Computed values

Calculations on Hf₃Nb₃TiC₇ (Cm, monoclinic) with DFT-r2SCAN yield a unit cell dimension a of 5.551 Å, a unit-cell edge length b of 3.205 Å and a c-axis length of 18.36 Å.

With DFT-r2SCAN, we obtain for V₃Pd₂ (I4/mmm, tetragonal) a unit cell dimension a of 2.972 Å, a c-axis length of 15.73 Å, a density ρ of 8.741 g cm⁻³, a mean nearest-neighbour (NN) spacing of 2.566 Å and an average distance from V to its 14 nearest neighbors of 2.757 Å.

Calculations on Al substituting for Hg in HgO (C2/c) (1 in 18) with r2SCAN+D3(BJ) yield a unit cell dimension a of 6.297 Å, a unit-cell edge length b of 3.411 Å, a c-axis length of 6.610 Å, a mean distance between the dopant and its 2 nearest neighbours of 1.837 Å and a lattice volume change on a per-atom basis of -4.264 %.

Calculations on Ni3S4 (Fd-3m) with r2SCAN0 yield a unit cell dimension a of 9.689 Å. In experiments on Ni3S4 (Fd-3m), a = 9.48 Å.

Calculations on NbSnS2Se2 (P-3m1) with r2SCAN+D3(BJ) yield a unit cell dimension a of 3.583 Å, a c-axis length of 12.10 Å, a density ρ of 5.351 g cm⁻³, a mean nearest-neighbour (NN) spacing of 2.583 Å, a minimum first-shell distance around Nb of 2.616 Å and a longest Nb bond length in the first coordination shell of 2.616 Å.

With DFT-HSE06, we obtain for Na₂Ti₂As₂O (I4/mmm, tetragonal) a unit cell dimension a of 4.057 Å and a c-axis length of 15.267 Å. In the lab, it shows a = 4.079, c = 15.316 Å (anti-K2NiF4 type, 280 K, powder neutron diffraction).

With DFT-PBEsol, we obtain for HfFeCo₄ (F4̄3m, cubic) a unit cell dimension a of 6.625 Å, a density ρ of 10.74 g cm⁻³ and a mean nearest-neighbour (NN) spacing of 2.470 Å.

With DFT-r2SCAN, we obtain for Sn₃Ge₆Si₅ (R3m, rhombohedral) a unit cell dimension a of 4.087 Å, a c-axis length of 70.24 Å, a density ρ of 4.571 g cm⁻³ and a mean nearest-neighbour (NN) spacing of 2.456 Å.

With DFT-r2SCAN, we obtain for Ca₂ScTaO₆ (P4/mmm, tetragonal) a unit cell dimension a of 4.000 Å, a c-axis length of 8.085 Å, a density ρ of 5.161 g cm⁻³ and a mean nearest-neighbour (NN) spacing of 2.107 Å.

With DFT-r2SCAN, we obtain for a Si-on-S substitution (Si_S) (site 3 of 3) in Cu₃SbS₄ (Pmn2₁, orthorhombic) (on 1 of 16 sublattice sites) a unit cell dimension a of 7.556 Å, a unit-cell edge length b of 6.490 Å, a c-axis length of 6.354 Å, a mean distance between the dopant and its 4 nearest neighbours of 2.400 Å and a lattice volume change on a per-atom basis of 0.578 %.

Calculations on FeSi-type manganese monosilicide with DFT-PBE yield a unit cell dimension a of 4.518 Å. As measured, it has a = 4.558 Å (B20, powder, 298 K, XRD Rietveld refinement).

With DFT-HSE06, we obtain for Ca₄MgCdP₂As₂ (Cm, monoclinic) ((001)-plane biaxial strain: +0.5%) a unit cell dimension a of 16.12 Å, a unit-cell edge length b of 4.253 Å, a c-axis length of 7.253 Å, a density ρ of 3.399 g cm⁻³, a mean nearest-neighbour (NN) spacing of 2.732 Å and a minimum first-shell distance around P of 2.538 Å.

With DFT-r2SCAN, we obtain for LiIn5S4Se4 (P-42m) (-1% uniaxial strain along [110]) a unit cell dimension a of 5.667 Å, a c-axis length of 11.68 Å, a density ρ of 4.538 g cm⁻³, a mean nearest-neighbour (NN) spacing of 2.499 Å, a minimum first-shell distance around Li of 2.443 Å and a longest Li bond length in the first coordination shell of 2.445 Å.

With DFT-r2SCAN, we obtain for In5NP2Sb2 (R3m) a unit cell dimension a of 4.219 Å, a c-axis length of 52.66 Å, a density ρ of 5.483 g cm⁻³, a mean nearest-neighbour (NN) spacing of 2.516 Å and a shortest nearest-neighbor distance of 2.152 Å.

With DFT-PBEsol, we obtain for iron monoboride (Cmcm, orthorhombic) (uniaxial [010] strain of +1.5%) (remark: doubtful) a unit cell dimension a of 2.831 Å. Experimentally, FeB (Cmcm) has a = 2.951, b = 7.564, c = 2.953 Å (powder, X-ray diffraction, on the paper's own axes).

Calculations on a Fe-on-Ru substitution (Fe_Ru) (next to 8 Al) in TiTa₂Ru₅Al₂ (P4/mmm, tetragonal) (20% Fe-doped) with DFT-r2SCAN yield a unit cell dimension a of 3.072 Å, a c-axis length of 15.10 Å, a mean distance between the dopant and its 8 nearest neighbours of 2.532 Å and a lattice volume change on a per-atom basis of -2.093 %.

With DFT-r2SCAN, we obtain for cubic perovskite MgTlF₃ a unit cell dimension a of 4.080 Å, a density ρ of 6.984 g cm⁻³, a mean nearest-neighbour (NN) spacing of 2.209 Å, a minimum first-shell distance around F of 2.040 Å and a longest F bond length in the first coordination shell of 2.040 Å.

With DFT (LDA), we obtain for brucite (magnesium dihydroxide) a unit cell dimension a of 3.099 Å and a c-axis length of 4.442 Å. Experimentally, Mg(OH)2 (P-3m1) has a = 3.147, c = 4.769 Å (brucite, 299 K, X-ray diffraction).

With DFT-r2SCAN, we obtain for InGaAlN₃ (P3m1, trigonal) (at p = 5 GPa) a unit cell dimension a of 3.232 Å, a c-axis length of 8.018 Å, a density ρ of 5.804 g cm⁻³, a mean nearest-neighbour (NN) spacing of 1.925 Å, a minimum first-shell distance around In of 2.071 Å and a longest In bond length in the first coordination shell of 2.164 Å.

Calculations on Ba₂MgF₆ (I4/mmm, tetragonal) with DFT-r2SCAN yield a unit cell dimension a of 4.033 Å, a c-axis length of 16.39 Å, a density ρ of 5.145 g cm⁻³ and a mean nearest-neighbour (NN) spacing of 2.242 Å.

Calculations on In₄Ga₂As₃Sb₃ (P3m1, trigonal) with DFT-r2SCAN yield a unit cell dimension a of 4.381 Å, a c-axis length of 21.59 Å, a density ρ of 5.502 g cm⁻³ and a mean nearest-neighbour (NN) spacing of 2.641 Å.

With AM05, we obtain for iridium diselenide (Pnma, orthorhombic) a unit cell dimension a of 20.912 Å, a unit-cell edge length b of 3.757 Å and a c-axis length of 5.926 Å. In experiments on it, a = 20.94, b = 3.74, c = 5.93 Å (diffraction, on the paper's own axes).

Calculations on Sc₃Se₂S₂ (C2/m, monoclinic) (uniaxial [010] strain of -2%) with DFT-r2SCAN yield a unit cell dimension a of 14.03 Å, a unit-cell edge length b of 3.720 Å, a c-axis length of 6.605 Å, a density ρ of 3.827 g cm⁻³, a mean nearest-neighbour (NN) spacing of 2.599 Å and a minimum first-shell distance around Sc of 2.540 Å.

With DFT-HSE06, we obtain for BiCu₃S₃ (P2₁2₁2₁, orthorhombic) a unit cell dimension a of 6.786 Å, a unit-cell edge length b of 7.940 Å and a c-axis length of 10.371 Å. As measured, BiCu3S3 (P212121) has a = 6.706 Å (300 K, powder XRD, on the paper's own axes).